Computed values

When cubic CaF$_2$ [Fm$\bar{3}$m, #225] (at 20 GPa) is calculated with PET-MAD-S 1.6 (machine-learned potential), the directionally averaged lattice thermal conductivity κ$_L$ at 300 K is 29.54 W/(m K) and the κ$_l$,avg (300 K, no isotope scattering) is 29.94 W/(m K). In experiments on CaF2 (Fm-3m) at ambient pressure, the thermal conductivity is 9.71 W/(m K) (298 K).

When fluorite CdF$_2$ [Fm$\bar{3}$m, #225] (-3% uniaxial strain along [001]) is calculated with PET-MAD-S 1.6 (machine-learned potential), the directionally averaged lattice thermal conductivity κ$_L$ at 300 K is 5.226 W/(m K), the phonon thermal conductivity perpendicular to the c-axis at 300 K is 5.132 W/(m K), the c-axis phonon thermal conductivity κ$_{ph}$ at T = 300 K is 5.415 W/(m K) and the κ$_l$,avg (300 K, no isotope scattering) is 5.246 W/(m K). Measurements on unstrained CdF2 (Fm-3m) find a thermal conductivity of 4.4 W/(m K) (300 K, steady-state longitudinal heat flow).

When GaAl2P2Sb [I-4m2] is calculated with PET-OMat-S+D3(BJ) (machine-learned potential) (remark: doubtful), the directionally averaged lattice thermal conductivity κ$_L$ at 300 K is 21.82 W/(m K), the phonon thermal conductivity perpendicular to the c-axis at 300 K is 25.76 W/(m K) and the κ$_l$,avg (300 K, no isotope scattering) is 22.31 W/(m K).

When B1 CaS is calculated with PET-MAD-S 1.6 (machine-learned potential), the directionally averaged lattice thermal conductivity κ$_L$ at 300 K is 24.33 W/(m K) and the κ$_l$,avg (300 K, no isotope scattering) is 26.13 W/(m K).

We ran PET-OMat-S+D3(BJ) (machine-learned potential) on half-Heusler ScNiSb [F-43m] (-2.4% uniaxial strain along [001]) and found that its directionally averaged lattice thermal conductivity κ$_L$ at 300 K is 15.86 W/(m K), its phonon thermal conductivity perpendicular to the c-axis at 300 K is 15.41 W/(m K), its c-axis phonon thermal conductivity κ$_{ph}$ at T = 300 K is 16.74 W/(m K) and its κ$_l$,avg (300 K, no isotope scattering) is 16.41 W/(m K). When unstrained ScNiSb (F-43m) is measured, the thermal conductivity is 8.1 W/(m K) (295 K, measured total).

When rock-salt SrTe [Fm$\bar{3}$m, #225] (-1% uniaxial strain along [001]) is calculated with PET-MAD-S 1.6+D3(BJ) (machine-learned potential), the directionally averaged lattice thermal conductivity κ$_L$ at 300 K is 11.14 W/(m K), the phonon thermal conductivity perpendicular to the c-axis at 300 K is 10.57 W/(m K), the c-axis phonon thermal conductivity κ$_{ph}$ at T = 300 K is 12.29 W/(m K) and the κ$_l$,avg (300 K, no isotope scattering) is 11.51 W/(m K).

We ran PET-OMAD-S (machine-learned potential) on cubic SrF$_2$ (at 5 GPa) and found that its directionally averaged lattice thermal conductivity κ$_L$ at 300 K is 14.09 W/(m K) and its κ$_l$,avg (300 K, no isotope scattering) is 14.12 W/(m K). As measured, SrF2 (cubic, Fm-3m) at ambient pressure has a thermal conductivity of 8.3 W/(m K) (single crystal, 300 K).

When Ca2AsI [R-3m] is calculated with PET-OMAD-S (machine-learned potential), the directionally averaged lattice thermal conductivity κ$_L$ at 300 K is 1.777 W/(m K), the phonon thermal conductivity perpendicular to the c-axis at 300 K is 2.066 W/(m K), the c-axis phonon thermal conductivity κ$_{ph}$ at T = 300 K is 1.201 W/(m K) and the κ$_l$,avg (300 K, no isotope scattering) is 1.785 W/(m K).

We ran PET-MAD-S 1.6+D3(BJ) (machine-learned potential) on rhombohedral CdCl$_2$ [R$\bar{3}$m, #166] (at 1.5 GPa) and found that its directionally averaged lattice thermal conductivity κ$_L$ at 300 K is 3.285 W/(m K), its phonon thermal conductivity perpendicular to the c-axis at 300 K is 3.986 W/(m K), its c-axis phonon thermal conductivity κ$_{ph}$ at T = 300 K is 1.882 W/(m K) and its κ$_l$,avg (300 K, no isotope scattering) is 3.322 W/(m K).

When zinc-blende CdSe [F$\bar{4}$3m, #216] (at 3 GPa) is calculated with PBEsol, the directionally averaged lattice thermal conductivity κ$_L$ at 300 K is 4.917 W/(m K) and the κ$_l$,avg (300 K, no isotope scattering) is 5.052 W/(m K). Experimentally, CdSe (P63mc) at ambient pressure has a thermal conductivity of 9 W/(m K) (295 K).

We ran PBEsol on rock-salt BaS [Fm$\bar{3}$m, #225] and found that its directionally averaged lattice thermal conductivity κ$_L$ at 300 K is 7.387 W/(m K) and its κ$_l$,avg (300 K, no isotope scattering) is 7.428 W/(m K).

We ran PET-OMat-S (machine-learned potential) on cubic HfNiGe [F$\bar{4}$3m, #216] (remark: doubtful) and found that its directionally averaged lattice thermal conductivity κ$_L$ at 300 K is 16.73 W/(m K) and its κ$_l$,avg (300 K, no isotope scattering) is 17.47 W/(m K).

We ran PET-MAD-S 1.6 (machine-learned potential) on 3C-SiC [F$\bar{4}$3m, #216] (+0.8% uniaxial strain along [110]) and found that its directionally averaged lattice thermal conductivity κ$_L$ at 300 K is 459.6 W/(m K) and its κ$_l$,avg (300 K, no isotope scattering) is 522.5 W/(m K). Experiment gives unstrained SiC (β (3C), F-43m) a thermal conductivity of 490 W/(m K) (single crystal, 300 K).

When zinc-blende AlP [F-43m] (at 1.5 GPa) is calculated with PET-MAD-S 1.6 (machine-learned potential), the directionally averaged lattice thermal conductivity κ$_L$ at 300 K is 122.6 W/(m K) and the κ$_l$,avg (300 K, no isotope scattering) is 122.6 W/(m K). Experiment gives AlP (zincblende, F-43m) at ambient pressure a thermal conductivity of 90 W/(m K) (298 K).

When rhombohedral ordered Ga$_{0.5}$Al$_{0.5}$N [R3m, #160] (at 4.5 GPa) is calculated with PET-MAD-S 1.6 (machine-learned potential), the directionally averaged lattice thermal conductivity κ$_L$ at 300 K is 172.8 W/(m K), the phonon thermal conductivity perpendicular to the c-axis at 300 K is 191.4 W/(m K), the c-axis phonon thermal conductivity κ$_{ph}$ at T = 300 K is 135.4 W/(m K) and the κ$_l$,avg (300 K, no isotope scattering) is 189.8 W/(m K).

We ran PBEsol on zinc-blende GaP [F-43m] (at 1 GPa) and found that its directionally averaged lattice thermal conductivity κ$_L$ at 300 K is 108.7 W/(m K) and its κ$_l$,avg (300 K, no isotope scattering) is 122.6 W/(m K). Experimentally, GaP (F-43m) at ambient pressure has a thermal conductivity of 110 W/(m K) (300 K).

When calcite (CaCO$_3$) (+0.8% biaxial strain in the (0001) plane) is calculated with PET-OMAD-S (machine-learned potential), the directionally averaged lattice thermal conductivity κ$_L$ at 300 K is 3.156 W/(m K), the phonon thermal conductivity perpendicular to the c-axis at 300 K is 3.082 W/(m K), the c-axis phonon thermal conductivity κ$_{ph}$ at T = 300 K is 3.305 W/(m K) and the κ$_l$,avg (300 K, no isotope scattering) is 3.170 W/(m K). Measurements on unstrained CaCO3 (R-3c) find a thermal conductivity of 0.046 W/(cm K) (single crystal, in the basal plane, at 273 or 293 K). Measurements on unstrained CaCO3 (calcite, R-3c) find a thermal conductivity of 4.5 W/(m K) (298 K, orientation average from single-crystal values) and a thermal conductivity of 5.5 W/(m K) (along c, 273 K).

We ran PET-OMat-S+D3(BJ) (machine-learned potential) on GaAs (at 0.5 GPa) and found that its directionally averaged lattice thermal conductivity κ$_L$ at 300 K is 35.13 W/(m K) and its κ$_l$,avg (300 K, no isotope scattering) is 35.87 W/(m K). As measured, GaAs (F-43m) at ambient pressure has a thermal conductivity of 0.46 W/(cm K) (300 K).

We ran PET-OMat-S (machine-learned potential) on GaN (-2% uniaxial strain along [0001]) and found that its directionally averaged lattice thermal conductivity κ$_L$ at 300 K is 210.5 W/(m K), its phonon thermal conductivity perpendicular to the c-axis at 300 K is 209.9 W/(m K), its c-axis phonon thermal conductivity κ$_{ph}$ at T = 300 K is 211.7 W/(m K) and its κ$_l$,avg (300 K, no isotope scattering) is 281.8 W/(m K). Experiment gives GaN (P63mc) a thermal conductivity of 2 W/(cm K) (single crystal, 1e+18 carriers per cm³, in the basal plane, 298 K, n-type, laser flash). Experiment gives unstrained GaN (P63mc) a thermal conductivity of 200 W/(m K) (along c). Experiment gives unstrained GaN (wurtzite, P63mc) a thermal conductivity of 2.2 W/(cm K) (300 K).

When orthorhombic Al$_3$PN$_2$ [Cmc2$_1$, #36] is calculated with PET-OMat-S (machine-learned potential), the directionally averaged lattice thermal conductivity κ$_L$ at 300 K is 57.96 W/(m K) and the κ$_l$,avg (300 K, no isotope scattering) is 57.98 W/(m K).

We ran PET-OMat-S (machine-learned potential) on trigonal CdSb$_2$O$_6$ [P$\bar{3}$1m, #162] and found that its directionally averaged lattice thermal conductivity κ$_L$ at 300 K is 6.907 W/(m K), its phonon thermal conductivity perpendicular to the c-axis at 300 K is 8.446 W/(m K), its c-axis phonon thermal conductivity κ$_{ph}$ at T = 300 K is 3.830 W/(m K) and its κ$_l$,avg (300 K, no isotope scattering) is 6.981 W/(m K).

When tetragonal Al$_3$PSb$_2$ [I$\bar{4}$m2, #119] (+2.25% shear strain between [001] and [100]) is calculated with PET-MAD-S 1.6+D3(BJ) (machine-learned potential), the directionally averaged lattice thermal conductivity κ$_L$ at 300 K is 28.23 W/(m K), the phonon thermal conductivity perpendicular to the c-axis at 300 K is 31.31 W/(m K) and the κ$_l$,avg (300 K, no isotope scattering) is 28.75 W/(m K).

We ran PET-OMat-S (machine-learned potential) on trigonal ordered In$_{0.5}$Ga$_{0.5}$N [P3m1, #156] and found that its directionally averaged lattice thermal conductivity κ$_L$ at 300 K is 66.30 W/(m K), its phonon thermal conductivity perpendicular to the c-axis at 300 K is 69.22 W/(m K), its c-axis phonon thermal conductivity κ$_{ph}$ at T = 300 K is 60.46 W/(m K) and its κ$_l$,avg (300 K, no isotope scattering) is 69.27 W/(m K).

We ran PET-OMAD-S (machine-learned potential) on hexagonal LiBaAs [P$\bar{6}$m2, #187] (at 1.5 GPa) and found that its directionally averaged lattice thermal conductivity κ$_L$ at 300 K is 3.240 W/(m K), its phonon thermal conductivity perpendicular to the c-axis at 300 K is 3.172 W/(m K), its c-axis phonon thermal conductivity κ$_{ph}$ at T = 300 K is 3.377 W/(m K) and its κ$_l$,avg (300 K, no isotope scattering) is 3.264 W/(m K).

We ran PET-OMat-S+D3(BJ) (machine-learned potential) on rhombohedral WSeTe [R3m, #160] and found that its directionally averaged lattice thermal conductivity κ$_L$ at 300 K is 19.61 W/(m K), its phonon thermal conductivity perpendicular to the c-axis at 300 K is 28.26 W/(m K), its c-axis phonon thermal conductivity κ$_{ph}$ at T = 300 K is 2.308 W/(m K) and its κ$_l$,avg (300 K, no isotope scattering) is 20.50 W/(m K).

When hexagonal La$_2$O$_3$ [P$\bar{3}$m1, #164] (-3.6% uniaxial strain along [0001]) is calculated with PET-MAD-S 1.6 (machine-learned potential), the directionally averaged lattice thermal conductivity κ$_L$ at 300 K is 4.378 W/(m K), the phonon thermal conductivity perpendicular to the c-axis at 300 K is 4.286 W/(m K), the c-axis phonon thermal conductivity κ$_{ph}$ at T = 300 K is 4.562 W/(m K) and the κ$_l$,avg (300 K, no isotope scattering) is 4.380 W/(m K).

We ran PET-OMAD-S (machine-learned potential) on hexagonal ZnTe [P6$_3$mc, #186] and found that its directionally averaged lattice thermal conductivity κ$_L$ at 300 K is 17.14 W/(m K), its phonon thermal conductivity perpendicular to the c-axis at 300 K is 16.41 W/(m K), its c-axis phonon thermal conductivity κ$_{ph}$ at T = 300 K is 18.60 W/(m K) and its κ$_l$,avg (300 K, no isotope scattering) is 17.78 W/(m K). Measurements on ZnTe (F-43m) find a thermal conductivity of 18 W/(m K) (300 K) and a thermal conductivity of 0.18 W/(cm K) (300 K, lattice part). Measurements on ZnTe (cubic, F-43m) find a thermal conductivity of 0.18 W/(cm K) (300 K).

When CaZn2P2 [P-3m1] (-1% uniaxial strain along [0001]) is calculated with PET-OMat-S (machine-learned potential), the directionally averaged lattice thermal conductivity κ$_L$ at 300 K is 5.338 W/(m K), the phonon thermal conductivity perpendicular to the c-axis at 300 K is 5.744 W/(m K), the c-axis phonon thermal conductivity κ$_{ph}$ at T = 300 K is 4.525 W/(m K) and the κ$_l$,avg (300 K, no isotope scattering) is 5.496 W/(m K). When unstrained CaZn2P2 (P-3m1) is measured, the thermal conductivity is 3.3 W/(m K) (295 K, experimental lattice thermal conductivity).

We ran PET-OMat-S (machine-learned potential) on rhombohedral CaCdC$_2$O$_6$ [R$\bar{3}$, #148] and found that its directionally averaged lattice thermal conductivity κ$_L$ at 300 K is 3.053 W/(m K), its phonon thermal conductivity perpendicular to the c-axis at 300 K is 3.245 W/(m K), its c-axis phonon thermal conductivity κ$_{ph}$ at T = 300 K is 2.669 W/(m K) and its κ$_l$,avg (300 K, no isotope scattering) is 3.080 W/(m K).

We ran PET-MAD-S 1.6 (machine-learned potential) on 2H-LiNbS$_2$ [P6$_3$/mmc, #194] (-0.5% uniaxial strain along [0001]) and found that its directionally averaged lattice thermal conductivity κ$_L$ at 300 K is 15.77 W/(m K), its phonon thermal conductivity perpendicular to the c-axis at 300 K is 21.81 W/(m K), its c-axis phonon thermal conductivity κ$_{ph}$ at T = 300 K is 3.678 W/(m K) and its κ$_l$,avg (300 K, no isotope scattering) is 16.01 W/(m K).

When B6O [R-3m] (-2% biaxial strain in the (0001) plane) is calculated with PET-OMAD-S (machine-learned potential), the directionally averaged lattice thermal conductivity κ$_L$ at 300 K is 224.3 W/(m K), the phonon thermal conductivity perpendicular to the c-axis at 300 K is 241.4 W/(m K), the c-axis phonon thermal conductivity κ$_{ph}$ at T = 300 K is 190.1 W/(m K) and the κ$_l$,avg (300 K, no isotope scattering) is 263.7 W/(m K).

We ran PET-MAD-S 1.6+D3(BJ) (machine-learned potential) on 2H-CuInO$_2$ [P6$_3$/mmc, #194] (at 8 GPa) and found that its directionally averaged lattice thermal conductivity κ$_L$ at 300 K is 11.21 W/(m K), its phonon thermal conductivity perpendicular to the c-axis at 300 K is 12.26 W/(m K), its c-axis phonon thermal conductivity κ$_{ph}$ at T = 300 K is 9.104 W/(m K) and its κ$_l$,avg (300 K, no isotope scattering) is 11.27 W/(m K).